Computed values

formula	space group	theory	bulk modulus K [GPa]	experimental value
NiS2F2	P-1, No. 2	r²SCAN+rVV10	44	-
ordered K0.5Li0.5TlO	Cm, No. 8	GGA-PBEsol	22	-
TmZn12	I4/mmm, No. 139	r²SCAN	97	-
alpha-molybdenum diboride	-	r²SCAN	314	bulk modulus 317 GPa (powder, synchrotron XRD in a diamond anvil cell to 32.1 GPa)
BaLu2Si3O10	P21/m	r²SCAN	109	-
Bi2ZnS4	Fd-3m	r²SCAN+rVV10	70	-
YMg3Al8	P3m1	r²SCAN	73	-
Be3ScN3	R-3, No. 148	r²SCAN	206	-
ordered Ca0.25Ba0.75	Fm-3m, No. 225	r²SCAN	10	-
GaTiF6	P-1, No. 2	r²SCAN+U	29	-
ZrFePt4	F-43m	EAM (force field)	204	-
Sr2OPo	P4/nmm, No. 129	GGA-PBEsol	44	-